formula & space group & system & method & result & lab value \\
\hline
NbLiNa$_2$Se$_4$ & No. 5 & - & r2SCAN+rVV10 & atomic volume 23.3 Å3/atom & - \\
fcc Pd & - & uniaxial ε_[001] = +2.4%, ε$_⊥$ = 0 & PBE & in-plane ρλ product 4.417 10⁻¹⁶ Ω m²; ρ × λ parallel to the c axis 4.379 10⁻¹⁶ Ω m²; strain energy per atom 5.988 meV atom⁻¹; σ$_{uniaxial}$ (tensile > 0) 4.567 GPa & - \\
I-Cu2WS4 & I-42m & - & HSE06 & computed energy band gap 2.36 eV & band gap 2.1 eV (powder, diffuse reflectance) \\
KPbVO4 & P21 & no spin & r2SCAN & computed energy band gap 3.57 eV & - \\
ordered GeSe$_{0.5}$S$_{0.5}$ & No. 26 & - & a calculation of effective masses (r2SCAN on HSE06's structure, without spin-orbit coupling) & magnitude of the exchange splitting of the valence band edge 0.00 eV; larger of the average electron and hole effective masses in r2SCAN 1.06 mₑ & - \\
B2 CuY & - & - & PBEsol & a 3.425 Å; calculated density 6.301 g/cm³; average distance from each atom to its closest neighbor 2.966 Å; Cu–neighbour distance averaged over the 8 closest atoms 2.966 Å & a = 3.476 Å (CsCl type, 298 K) \\
Zn$_2$HgSTe$_2$ & No. 156 & - & r2SCAN & G$_{VRH}$ 19.30 GPa; E$_{VRH}$ 51.26 GPa; second-order elastic constant C$_{11}$ 73.62 GPa; second-order elastic constant C$_{12}$ 35.23 GPa; second-order elastic constant C$_{13}$ 32.96 GPa; second-order elastic constant C$_{33}$ 101.7 GPa & - \\
FeLiPO$_4$ & No. 85 & - & r2SCAN+U+rVV10 & maximum local magnetic moment 3.45 μ_B; μ$_{0M}$ 0.00 T; min(E$_{non}$-FM) − E$_{FM}$ -4 meV per magnetic atom & FeLiPO4 (olivine, Pnma): ordered moment 3.93 μB (single crystal, for Fe, 10 K, single-crystal neutron diffraction); FeLiPO4 (orthorhombic olivine, Pnma): saturation moment per atom 0.6286 μB (single crystal, in a saturating field, 5 K, pulsed-field magnetization) \\
B3 BeTe & - & - & r2SCAN & static dielectric constant κ 8.2 & - \\
Rb2AgF4 & Cmce & - & r2SCAN & formation energy per atom -2.30 eV/atom & - \\
Ag2B4O7 & C2 & - & r2SCAN+rVV10 & calculated density 4.84 g/cm³; cohesive energy 5.97 eV/atom & - \\
AuLiS & No. 70 & - & r2SCAN & formation energy per atom -0.83 eV/atom & - \\
CaPtGe & Pnma & - & PBE & atomic volume 20.1 Å3/atom & volume 19.59 Å³/atom (diffraction) \\
Sr2PBr & R-3m & - & PBEsol & static dielectric constant κ 12.5 & - \\
Ga$_3$P$_2$Sb & No. 119 & - & PBEsol & formation energy per atom -0.25 eV/atom & - \\
Mg$_2$CaP$_2$ & No. 164 & - & HSE06 & computed smallest valence-to-conduction band separation at the same k-point 3.19 eV; calculated density 2.32 g/cm³; ΔE vs. competing phases -108 meV atom⁻¹ & - \\